tetragonal ZrTi₂PdO (I4/mcm) was studied in DFT (r2SCAN) (remark: metallic, and in good metals electrons carry most of the heat), where its electronic thermal conductivity κe at 300 K estimated using the Wiedemann-Franz law equals 11 W/mK, its B/G ratio equals 2.72, its compressional wave velocity equals 6.07 km/s, its vt equals 3.01 km/s, its average speed of sound equals 3.38 km/s, its θD equals 411 K and its amorphous limit of the lattice thermal conductivity equals 1.1 W/mK.

orthorhombic KNaTa₂O₆ (Amm2) (at 5 GPa) was studied in DFT-PBEsol, where its average ε∞ equals 5.360 and its long-wavelength index of refraction (isotropic average) equals 2.315.

orthorhombic Rb₂MnSe₂ (Ibam) was studied in r²SCAN+rVV10, where its C11 equals 35.1 GPa, its C12 equals 18.9 GPa, its C13 equals 16.2 GPa, its C22 equals 44.3 GPa, its C23 equals 8.8 GPa and its C33 equals 52.1 GPa.

Within r²SCAN+SOC, infinite-layer SrFeO₂ is found to have a magnetocrystalline anisotropy constant of -3.09 MJ/m³ and an E_MAE of -1.1 meV per magnetic atom.

the LaCuO₂ (011̄2) (R3̄m)/InGaSb₂ (001) (P4̄m2) [zincblende (100)] interface was studied in r²SCAN+rVV10, where its W_sep equals 0.78 J/m², its shortest interfacial contact distance equals 1.93 Å and its interface dipole barrier equals -1.70 eV.

Electrons in Pb2(C2O4)Cl2 (C2/m) was studied in HSE06+SOC, where its Seebeck coefficient S at T = 300 K and doping concentration 1e+18 cm⁻³ equals -646 uV/K, its Seebeck coefficient S at T = 300 K and doping concentration 1e+19 cm⁻³ equals -449 uV/K, its Seebeck coefficient S at T = 300 K and doping concentration 1e+20 cm⁻³ equals -258 uV/K and its Seebeck coefficient S at T = 300 K and doping concentration 1e+21 cm⁻³ equals -99 uV/K.

Within DFT (r2SCAN), tetragonal CoNi₅Zn₄ (P4/mmm) is found to have a C_abs/V of a small sphere in water (400–700 nm) of 22 μm²/μm³ and a C_abs/V of a small sphere in water (700–1350 nm) of 4.1 μm²/μm³.

rhombohedral Sc₃AgC (R3̄c) was studied in DFT (r2SCAN), where its EFG Vzz (C) equals 0.01 ×10²¹ V/m².

Within r²SCAN+U, triclinic Ni₂InGeO₆ (P1) is found to have a minimum germanium–oxygen bond distance d_min of 1.84 Å, a minimum nickel–oxygen bond distance d_min of 1.89 Å and a minimum indium–oxygen bond distance d_min of 2.07 Å.

Within HSE06+SOC, electrons in tetragonal CaPdF₄ (I4/mcm) is found to have a Seebeck coefficient S at T = 300 K and doping concentration 1e+18 cm⁻³ of -662 uV/K, a Seebeck coefficient S at T = 300 K and doping concentration 1e+19 cm⁻³ of -464 uV/K, a Seebeck coefficient S at T = 300 K and doping concentration 1e+20 cm⁻³ of -270 uV/K and a Seebeck coefficient S at T = 300 K and doping concentration 1e+21 cm⁻³ of -107 uV/K.

Measurements on C4H6Ag2F6O7S2 (P-1) find a volume of 11.77 Å³/atom (173 K, diffraction). Within r²SCAN+rVV10, triclinic C₄H₆Ag₂F₆O₇S₂ (P1̄) is found to have a mean atomic volume of 11.1 Å3/atom.

Within r²SCAN+rVV10, cubic Mg₃HgPo₄ (P4̄3m) is found to have a formation energy relative to the convex hull of 21 meV/atom, a cohesive energy of 2.54 eV per atom, a density ρ of 6.26 g/cm^3 and a formation energy per atom including spin-orbit coupling of -0.450 eV per atom.

WSnS4 (Pmmn) was studied in r²SCAN-L (remark: doubtful: it includes the strain energy of another functional's geometry), where its formation energy from the elements equals -0.38 eV per atom.

monoclinic Na₂YAsO₄ (P2/m) was studied in DFT (r2SCAN), where its cell length a equals 5.693 Å, its lattice parameter b equals 3.318 Å, its cell parameter along the c axis equals 5.775 Å, its density ρ equals 4.410 g/cm^3, its mean nearest-neighbour distance equals 2.275 Å and its interaxial angle β in the conventional cell equals 109.1 degrees.

cubic Pt₇Sn (Fm3̄m) was studied in LAK (remark: doubtful: it includes the strain energy of another functional's geometry), where its formation energy from the elements equals -0.15 eV per atom.

orthorhombic ScPd (Pnma) was studied in DFT (r2SCAN), where its energy width ΔE of the hyperbolic window equals 0.00 eV and its average interband ε₂ between 800 and 2500 nm equals 38.